2H-ZnSe | r2SCAN | aa component of the lattice thermal conductivity tensor at 300 K (BTE with r2SCAN force constants) 16.56 W/m-K | lattice contribution to the thermal conductivity along b at 300 K (Boltzmann transport, r2SCAN meta-GGA) 16.56 W/m-K | c-axis phonon thermal conductivity κ_ph at T = 300 K (Boltzmann transport equation, r²SCAN meta-GGA) 17.54 W/m-K | Λ_50 at 300 K (phonon BTE, r2SCAN) 106.5 nm | isotopically pure average lattice thermal conductivity at 300 K (r2SCAN, BTE) 17.87 W/m-K | four-phonon contribution to the total scattering rate of heat-carrying phonons at 300 K (BTE, r2SCAN) 16.8 % [observed: ZnSe (F-43m): thermal conductivity 19 W/(m K) (300 K), thermal conductivity 18 W/(m K) (polycrystal, CVD)]
Rb2CuBr3Cl (Amm2) | LDA (remark: not the ground state) | net magnetization 0.00 Bohr magnetons per atom
TaZn2Al (P4/mmm) | r2SCAN | shear modulus G 94.8 GPa | elastic modulus 234 GPa | Poisson's ratio (μ) 0.23 | crystal density 9.43 g/cm³ | B 145 GPa | A_U 0.04
Sc3TaO7 (C2221) | r2SCAN | crystal density 5.55 g/cm³ | E_compound − E_competing phases 95 meV/atom | energy of cohesion 7.19 eV per atom
C10H40Mn2N10S6Sn2 (P-1) | r2SCAN+rVV10 | E_hull 64 meV/atom | energy of cohesion 3.88 eV per atom | crystal density 1.92 g/cm³ | formation energy per atom including spin-orbit coupling -0.299 eV per atom
Hf12TiAl3 (P4/mmm) | r2SCAN | reflectance at 450 nm 56 % | reflectance at 550 nm 58 % | reflectance at 633 nm 59 % | reflectance at 650 nm 60 %
HgIn4Se3 (Pmn21) | r2SCAN+rVV10 | DOS at E_F 0.013 per eV per atom
Rb2LiIrBr6 (P-3m1), (11-20) in-plane biaxial strain of -2.4% | PBEsol | ε_s 8.4
PdCuGa2 (Fm-3m) | HISS | N(E) within ~0.2 eV of E_F 0.155 states/eV per atom | average Fermi velocity 15.52 10⁵ m/s
La4Au2O9 (Pbcn) | r2SCAN | electron DOS effective mass 2.6 m_0 | CB effective density of states at 300 K 1e+20 cm^-3 | energy difference between the first and second conduction bands 0.01 eV | hole mass 3.2 m_0 | m_dh* 4.6 m_0 | effective density of states in the valence band at 300 K 2.5e+20 cm^-3
Hf2ZrSe (Cmcm) | r2SCAN | imaginary part of the dielectric constant due to interband transitions at 0.5 eV 53 | imaginary part of the dielectric constant due to interband transitions at 0.75 eV 41 | imaginary part of the dielectric constant due to interband transitions at 1 eV 36 | imaginary part of the dielectric constant due to interband transitions at 1.25 eV 32 | imaginary part of the dielectric constant due to interband transitions at 1.5 eV 29 | imaginary part of the dielectric constant due to interband transitions at 2 eV 24
Sc3Ga5O12 (Ia-3d), (110) surface | r2SCAN | surface formation energy 1.85 J/m2
Ni2B (Fddd) | r2SCAN | formation energy from the elements -0.26 eV per atom [observed: Ni2B (tetragonal, I4/mcm): formation enthalpy -63.8 kJ/mol (298 K)]
CuMn2O6 (Pnnm) | r2SCAN+U | bulk elastic modulus 186 GPa
antimonselite (Sb2Se3), hydrogen replacing selenium, Wyckoff 4c, x = 0.37, y = 0.25, z = 0.55, in the chemical potential limit that most favors the defect | r2SCAN+rVV10 with HSE06 band edges (remark: further charges may be stable) | defect formation energy of the +1 charge state for E_F at the valence band edge 0.84 eV | defect formation energy of the 0 charge state for E_F at the valence band edge 1.89 eV | defect formation energy of the -1 charge state for E_F at the valence band edge 2.73 eV
La2Ir3Ga5 (Ibam) | r2SCAN | imaginary part of the dielectric constant due to interband transitions at 0.5 eV 53 | imaginary part of the dielectric constant due to interband transitions at 0.75 eV 36 | imaginary part of the dielectric constant due to interband transitions at 1 eV 30 | imaginary part of the dielectric constant due to interband transitions at 1.25 eV 24 | imaginary part of the dielectric constant due to interband transitions at 1.5 eV 22 | imaginary part of the dielectric constant due to interband transitions at 2 eV 16
Si(CN2)2 (Pn-3m), phosphorus replacing silicon, in equilibrium with the host's decomposition products | r2SCAN with HSE06 band edges (remark: The perfect crystal gains by a distortion that a defect or a carrier set off in another calculation, so it is probably unstable at 0 K, and these numbers are for the undistorted form) | formation energy (E_F = E_g/2) 1.43 eV
Sn3S4 (C2/m), hole-type charge carriers | HSE06 with spin–orbit coupling | absolute Seebeck coefficient S(T = 300 K) at doping level N = 1e+18 cm⁻³ 406 uV/K | absolute Seebeck coefficient S(T = 300 K) at doping level N = 1e+19 cm⁻³ 218 uV/K | absolute Seebeck coefficient S(T = 300 K) at doping level N = 1e+20 cm⁻³ 86 uV/K | absolute Seebeck coefficient S(T = 300 K) at doping level N = 1e+21 cm⁻³ 49 uV/K
NbAsS (Immm), uniaxial [001] strain of -3% | HSE06 | N(E) within ~0.2 eV of E_F 0.212 states/eV per atom | E_strained − E_unstrained -8.721 meV/atom | axial stress under uniaxial loading (tensile positive) 0.042 GPa
LaPdPt2Al2 (P-3m1) | r2SCAN | elastic tensor component C11 209 GPa | elastic tensor component C12 98.9 GPa | elastic tensor component C13 92.4 GPa | elastic tensor component C33 149 GPa | elastic tensor component C44 32.8 GPa | elastic tensor component C14 6.8 GPa
Ba6Te3SeI2 (C2/m) | r2SCAN+rVV10 | 4p-projected electron count per Se site in the occupied bands 5.4 | selenium 4p band centre (filled states only, Fermi level at zero) -3.73 eV | 5p-projected electron count per I site in the occupied bands 5.7 | iodine 5p band centre (filled states only, Fermi level at zero) -5.65 eV
HgIn2Te (R-3m) | r2SCAN+rVV10 | net magnetization 0.00 Bohr magnetons per atom
ScTi2ZnC (P4/mmm) | r2SCAN | DOS at E_F 0.45 per eV per atom
Sc9Ni2Pd (Immm) | PBEsol | mean atomic volume 19.6 A^3/atom